Calculated properties

[DFT (r2SCAN)] MgPt3O6 (Cmmm), at 300 K: a-axis lattice thermal conductivity = 30 W/mK, b-direction phonon thermal conductivity k_ph = 23 W/mK, lattice part of the thermal conductivity along c = 38 W/mK
[r2SCANh] wolframite-type magnesium molybdate: computed band-gap energy = 3.79 eV [measured: MgMoO4 (C2/m): optical gap = 4.97 eV (the energy at which the edge's Urbach tails converge, from 100 to 500 K, by optical absorption, on a single crystal)]
[DFT (r2SCAN)] HfV3B4 (Pmm2): avg. Im ε_inter for λ from 800 to 2500 nm = 37
[DFT (r2SCAN)] chromatite (calcium chromate), evaluated at temperature T = 600 K: median heat-carrier MFP = 8.5 nm, median velocity of the phonons responsible for heat conduction = 3.3 km/s, thermal-conductivity-weighted median phonon lifetime = 2.3 ps
[DFT (r2SCAN)] BaTi2O5 (barium dititanate) (Pnma), evaluated at temperature T = 600 K: a-axis lattice thermal conductivity = 1.8 W/mK, b-direction phonon thermal conductivity k_ph = 3.1 W/mK, lattice part of the thermal conductivity along c = 2.2 W/mK
[DFT (r2SCAN)] ZrNb2Si2 (P4/mbm): ΔH_f = -0.79 eV per atom
[r2SCAN+rVV10] Ca3Sn2S7 (P63): B/G ratio = 2.27, v_l = 4.86 km/s, transverse sound velocity = 2.56 km/s, Debye sound velocity v_D = 2.87 km/s, Debye temperature θ_D = 289 K, lower limit of lattice thermal conductivity = 0.64 W/mK
[SevenNet-l3i5 (machine-learned potential)] FePb (Cmmm): maximum zone-centre vibrational frequency of the computational cell = 179.3 cm-1
[r2SCAN+rVV10] benitoite-type BaTiSi3O9(0001) covered by hexagonal MoSe2(0001): ideal work of separation (W_sep) = 0.334 J m-2, shortest distance across the interface = 3.11 Å, interface dipole = -0.332 eV
[DFT (r2SCAN)] Ba2MgIn7 (P-4m2): average QTAIM charge of Ba = 1.25 e, average QTAIM charge of Mg = 1.34 e, average QTAIM charge of In = -0.55 e
[r2SCAN+rVV10 shifted to the HSE06 gap] Cs3Br2Cl (Immm): refractive index in the long-wavelength limit = 1.61, optical dielectric constant = 2.59, n at 589 nm = 1.63, Δn(λ → ∞) = 0.001, optical anisotropy Δn (589 nm) = 0.001, Abbe number V_d = 40
[EV93] MgPbZn2Te4 (Amm2): m_h* (harmonic average over directions) = 0.562 mₑ